Calculated properties

| Compound | Symmetry | System | Method | Remark | Result | expt. |
|---|---|---|---|---|---|---|
| CaCd<sub>2</sub>P<sub>2</sub> (calcium cadmium phosphide) | P-3m1, No. 164 | - | TASK | - | calculated lowest direct bandgap 1.973 eV | band gap = 1.58 eV (powder, photoluminescence) |
| Sn<sub>2</sub>CO<sub>6</sub> | C222, No. 21 | 3 GPa | optB88-vdW | - | calculated electronic band gap 1.87 eV | - |
| Ge<sub>2</sub>Si | I4<sub>1</sub>/amd, No. 141 | - | GFN1-xTB (tight binding) | - | volume per atom 23.6 Å3/atom | - |
| RbLiBeO<sub>2</sub> (rubidium lithium beryllium oxide) | Pbcm, No. 57 | - | r2SCAN+rVV10 | - | volumetric mass density 3.11 g/cm^3; cohesive energy 4.58 eV/atom | - |
| TiSnS<sub>2</sub>Se<sub>2</sub> | C2/m, No. 12 | freestanding sheet, 2-layer slab | PBE+D3(BJ) | - | energy of cleavage 0.38 J/m^2 | - |
| Cu<sub>3</sub>AlRh<sub>2</sub>O<sub>6</sub> (copper aluminum rhodium oxide) | C2/m, No. 12 | - | LDA | doubtful | orientationally averaged effective hole mass (harmonic average) 2.184 m₀ | - |
| cubic K2CrF6 | Fm-3m | - | LAK | doubtful | density of states N(E) averaged over approximately E<sub>F</sub> ± 0.4 eV 0.420 states/eV per atom; electron spin polarization in an energy window around E<sub>F</sub> 100 % | - |
| calcite lutetium borate | - | - | PBEsol, at the ground state's structure | - | estimated energy separation from the Ce³⁺ 5d state to the conduction band minimum 0.98 eV | - |
| hexagonal close-packed ruthenium | - | - | GFN1-xTB (tight binding) | - | lowest q = 0 optical phonon frequency ν<sub>opt</sub> (minus sign if imaginary) 157.2 1/cm | - |
| AlSiCN | P3m1, No. 156 | - | HSE06 | - | calculated electronic band gap 1.49 eV | - |
| cadmium iodide | R-3m, No. 166 | - | PBE+D3 | - | volume per atom 36.4 Å3/atom | CdI2 (P3m1): volume = 35.48 Å³/atom (diffraction) |
| WSiC<sub>2</sub> | P-4m2, No. 115 | - | PET-OMAD-S (machine-learned potential) | without LO-TO splitting | maximum zone-center phonon frequency (no LO-TO splitting) 798 1/cm | - |
| ZnTe | F-43m | - | PET-OMAD-S (machine-learned potential) | - | volume per atom 28.0 Å3/atom | volume = 28.22 Å³/atom (diffraction) |
| potassium tetrachlorochromate(II) | Cmce, No. 64 | - | r2SCAN+rVV10 | - | volumetric mass density 2.43 g/cm^3; energy above the convex hull of competing phases -2 meV per atom; cohesive energy 3.50 eV/atom | - |
| ScMo3C3 | Pm-3m | - | r2SCAN | - | enthalpy of formation -0.21 eV/atom | - |
| calcium tantalum oxynitride | P2<sub>1</sub>2<sub>1</sub>2<sub>1</sub>, No. 19 | - | HSE06+D3 | - | calculated lowest direct bandgap 2.80 eV; volumetric mass density 7.44 g/cm^3; energy above the convex hull of competing phases 15 meV per atom | CaTaO2N (orthorhombic perovskite, Pnma): band gap = 2.47 eV (powder, UV-vis diffuse reflectance) |
| 4H-SiC | P63mc | -0.5% uniaxial strain along [0001] | PBEsol | - | static dielectric constant κ 10.6 | unstrained SiC (4H, P63mc): static permittivity = 9.7 (300 K) |
| NaPtZn intermetallic | P4/nmm, No. 129 | - | r2SCAN | - | total magnetic moment per atom 0.00 μB per atom | - |
| MoW<sub>2</sub> intermetallic | I4/mmm, No. 139 | constrained to the NbW<sub>2</sub> lattice | LDA | - | K<sub>0</sub> 272 GPa | - |
| ordered Mg<sub>0.5</sub>Zn<sub>0.5</sub>Se | P3m1, No. 156 | under biaxial strain of -1.5% in the (0001) plane | HSE06@PBE | - | calculated electronic band gap 2.70 eV | - |
| NaMnF<sub>4</sub> (sodium manganese fluoride) | C2/m, No. 12 | double counting: following, kelvin: 600 | PBEsol+DMFT at 600 K, paramagnetic | - | paramagnetic DMFT band gap 3.2 eV; max. long-lived local moment m<sub>z</sub> (DMFT, PM phase) 3.9 μB; largest unscreened (instantaneous) local moment along one axis within DMFT 3.98 μB | - |
| K<sub>4</sub>MoO<sub>4</sub>(SO<sub>4</sub>) | F222, No. 22 | - | r2SCAN | - | volumetric mass density 2.69 g/cm^3; energy above the convex hull of competing phases 31 meV per atom; cohesive energy 4.61 eV/atom | - |
| InAs–GaAs alloy (47% GaAs) doped with Mg to 10^16.1 cm⁻³, grown at 500 °C, anion share 0.2 and a hydrogen partial pressure of 10^−1 bar, with a post-growth anneal at 400 °C | - | - | VASP (PBEsol) | - | log10 of the p-type carrier density in 1/cm³ 18.05; acceptor ionization energy 0.0173 eV; dopant supersaturation -0.491 eV | - |
| AuCuO<sub>4</sub>F<sub>2</sub> | C2, No. 5 | freestanding sheet, layer count 1 | PBE+D3(BJ) | - | energy of cleavage 0.25 J/m^2 | - |
| Ge<sub>2</sub>ON<sub>2</sub> | Cmc2<sub>1</sub>, No. 36 | gap: HSE06, wavelength: 589, thickness: 500 | r2SCAN+rVV10 with independent particles and HSE06's gap, where absorption reaches 1 per μm | by direct transitions alone, 0.27 eV above the indirect gap | photon energy at which the absorption coefficient reaches 1 μm⁻¹ 4.75 eV | - |
| TiCuZn<sub>2</sub> intermetallic | P4/mmm, No. 123 | - | r2SCAN+rVV10 | - | largest site-resolved magnetic moment 1.15 μB; saturation magnetization 0.00 T; spin polarization ratio at the Fermi energy (absolute value) 0.0 %; lowest energy among non-FM spin configurations, referenced to FM -125.1 meV per magnetic atom | - |
| WNi<sub>4</sub>P<sub>16</sub> (tungsten nickel phosphide) | C2/c, No. 15 | - | r2SCAN | - | total magnetic moment per atom 0.00 μB per atom | - |
| ordered In<sub>0.5</sub>Al<sub>0.5</sub>P | P-4m2, No. 115 | - | PBEsol | - | volume per atom 22.7 Å3/atom | - |
| GdPt<sub>2</sub>Pb intermetallic | P6<sub>3</sub>/mmc, No. 194 | - | r2SCAN | - | volumetric mass density 14.67 g/cm^3; cohesive energy 5.37 eV/atom; total density of states (TDOS) at E<sub>F</sub> 0.49 per eV per atom | - |
| Ba(OH)F·H<sub>2</sub>O | Pmc2<sub>1</sub>, No. 26 | - | r2SCAN+rVV10 | - | volumetric mass density 4.20 g/cm^3; energy above the convex hull of competing phases 21 meV per atom; cohesive energy 4.33 eV/atom | - |
| Cu<sub>3</sub>Mn<sub>2</sub>Cl<sub>10</sub> (copper manganese chloride) | C2/m, No. 12 | - | r2SCAN | - | largest site-resolved magnetic moment 4.31 μB; saturation magnetization 0.25 T | - |
| TbAuSi (terbium gold silicide) | P6<sub>3</sub>/mmc, No. 194 | - | PBE | - | enthalpy of formation -0.83 eV/atom | - |